DFT results

We ran PBEsol on rock-salt lead(II) selenide ([001] axis strained uniaxially by +1.5%) and found that its lowest zone-center optical phonon frequency (negative if imaginary) is 28.61 1/cm, its isotropic average of the lattice thermal conductivity tensor at 300 K is 1.477 W m⁻¹ K⁻¹, its in-plane (⊥ c) lattice thermal conductivity at 300 K is 1.486 W m⁻¹ K⁻¹, its lattice thermal conductivity in the c direction at 300 K is 1.459 W m⁻¹ K⁻¹ and its mean phonon thermal conductivity κph at 300 K, excluding phonon-isotope scattering is 1.483 W m⁻¹ K⁻¹. Experiment gives unstrained PbSe (Fm-3m) a thermal conductivity of 0.017 W/(cm K) (298 K, lattice part) and a thermal conductivity of 1.7 W/(m K) (lattice part, approximate). Experiment gives unstrained PbSe (cubic, Fm-3m) a thermal conductivity of 1.7 W/(m K) (single crystal, 300 K). We ran r2SCAN on In4S5Se (C2) (+1% uniaxial strain along [100]) and found that its lowest zone-center optical phonon frequency (negative if imaginary) is 60.41 1/cm. We ran MACE-MPA-0 (machine-learned potential) on rhombohedral CdSnSeTe (R3m) and found that its lowest zone-center optical phonon frequency (negative if imaginary) is 56.27 1/cm. When alpha-molybdenum diboride (P = 10 GPa) is calculated with PET-OMAD-S (machine-learned potential), the lowest zone-center optical phonon frequency (negative if imaginary) is 342.9 1/cm. We ran PET-OMAD-S (machine-learned potential) on trigonal MoSi₃C₄ (P3m1) and found that its lowest zone-center optical phonon frequency (negative if imaginary) is 101.6 1/cm. We ran PET-OMAD-S (machine-learned potential) on orthorhombic barium monogermanide (BaGe) (Cmcm) and found that its lowest zone-center optical phonon frequency (negative if imaginary) is 61.30 1/cm. We ran GFN1-xTB (tight binding) on β-Sn (I41/amd) and found that its lowest zone-center optical phonon frequency (negative if imaginary) is -57.52 1/cm. We ran PBEsol on antiperovskite Sr₃NBi and found that its lowest zone-center optical phonon frequency (negative if imaginary) is 64.07 1/cm, its isotropic average of the lattice thermal conductivity tensor at 300 K is 2.692 W m⁻¹ K⁻¹ and its mean phonon thermal conductivity κph at 300 K, excluding phonon-isotope scattering is 2.697 W m⁻¹ K⁻¹. When BN (F-43m) (-3% biaxial strain in the (001) plane) is calculated with PBE, the lowest zone-center optical phonon frequency (negative if imaginary) is 1098 1/cm. When tetragonal Ti₄CN₂ (I4/mmm) is calculated with PBEsol, the lowest zone-center optical phonon frequency (negative if imaginary) is 239.2 1/cm. When cubic tantalum monocarbide (under biaxial strain of +1.6% in the (001) plane, other dimensions fixed) is calculated with r2SCAN, the lowest zone-center optical phonon frequency (negative if imaginary) is 486.4 1/cm, the phonon-limited basal-plane resistivity at 300 K is 29.22 micro-ohm cm, the phonon-limited resistivity along the c axis at 300 K is 21.42 micro-ohm cm, the λ is 1.207 and the electronic mean free path ℓ at 300 K is 2.838 nm. Measurements on unstrained TaC (NaCl type, Fm-3m) find a resistivity of 30 μΩ cm. Measurements on unstrained TaC (fcc, Fm-3m) find a resistivity of 30 μΩ cm (pyrolytic deposit). Measurements on unstrained TaC (rock salt, Fm-3m) find an electron–phonon coupling constant of 0.65 (powder, by McMillan's formula, specific heat and Tc with McMillan formula). We ran PBEsol on tetragonal Hf₂Pd (I4/mmm) (under biaxial strain of -1% in the (001) plane) and found that its lowest zone-center optical phonon frequency (negative if imaginary) is 116.7 1/cm, its phonon-limited basal-plane resistivity at 300 K is 16.00 micro-ohm cm, its phonon-limited resistivity along the c axis at 300 K is 17.88 micro-ohm cm, its λ is 0.351 and its electronic mean free path ℓ at 300 K is 8.627 nm. When rhombohedral NaP₃ (R3̄m) is calculated with PBEsol, the lowest zone-center optical phonon frequency (negative if imaginary) is 55.44 1/cm. We ran PET-OMat-S (machine-learned potential) on YLi2B2C (I4/mmm) and found that its lowest zone-center optical phonon frequency (negative if imaginary) is 110.3 1/cm. When AlB2-type yttrium diboride ([112̄0] axis strained uniaxially by +2%) is calculated with PBEsol, the lowest zone-center optical phonon frequency (negative if imaginary) is 353.2 1/cm, the λ is 0.384 and the electronic mean free path ℓ at 300 K is 9.777 nm. We ran MEAM (force field) on B2 MgY ([110] axis strained uniaxially by +2.4%) and found that its lowest zone-center optical phonon frequency (negative if imaginary) is 146.7 1/cm. When rhombohedral RuMo (R3̄m) (at the lattice parameters of RuRh) is calculated with r2SCAN, the lowest zone-center optical phonon frequency (negative if imaginary) is 126.9 1/cm. When trigonal TaNbCN (P3m1) is calculated with PBEsol, the lowest zone-center optical phonon frequency (negative if imaginary) is 149.0 1/cm, the phonon-limited basal-plane resistivity at 300 K is 23.37 micro-ohm cm, the phonon-limited resistivity along the c axis at 300 K is 35.07 micro-ohm cm, the λ is 0.540 and the electronic mean free path ℓ at 300 K is 3.925 nm. We ran r2SCAN on trigonal magnesium germanium nitride (MgGeN₂) (P3m1) and found that its lowest zone-center optical phonon frequency (negative if imaginary) is 164.7 1/cm. When cubic AuIn₂ (Fm3̄m) (under biaxial strain of +3% in the (111) plane) is calculated with PBEsol, the lowest zone-center optical phonon frequency (negative if imaginary) is 102.9 1/cm, the phonon-limited basal-plane resistivity at 300 K is 8.212 micro-ohm cm, the phonon-limited resistivity along the c axis at 300 K is 8.246 micro-ohm cm, the λ is 0.400 and the electronic mean free path ℓ at 300 K is 14.71 nm. As measured, unstrained AuIn2 (Fm-3m) has a resistivity of 6.3 μΩ cm (273 K). We ran MACE-MPA-0+D3(BJ) (machine-learned potential) on trigonal YAlN₂ (P3m1) and found that its lowest zone-center optical phonon frequency (negative if imaginary) is 147.4 1/cm. We ran PET-OMat-S (machine-learned potential) on tetragonal TiTaVC₃ (I4mm) and found that its lowest zone-center optical phonon frequency (negative if imaginary) is 173.4 1/cm. When tetragonal CoMoSi₄ (P4/mmm) is calculated with PBEsol, the lowest zone-center optical phonon frequency (negative if imaginary) is 160.5 1/cm, the phonon-limited basal-plane resistivity at 300 K is 33.55 micro-ohm cm, the phonon-limited resistivity along the c axis at 300 K is 41.95 micro-ohm cm, the λ is 0.384 and the electronic mean free path ℓ at 300 K is 5.895 nm. When MgZnSe2 (P3m1) is calculated with PET-MAD-S 1.6 (machine-learned potential), the lowest zone-center optical phonon frequency (negative if imaginary) is 56.40 1/cm, the isotropic average of the lattice thermal conductivity tensor at 300 K is 14.86 W m⁻¹ K⁻¹, the in-plane (⊥ c) lattice thermal conductivity at 300 K is 15.63 W m⁻¹ K⁻¹, the lattice thermal conductivity in the c direction at 300 K is 13.32 W m⁻¹ K⁻¹ and the mean phonon thermal conductivity κph at 300 K, excluding phonon-isotope scattering is 16.03 W m⁻¹ K⁻¹.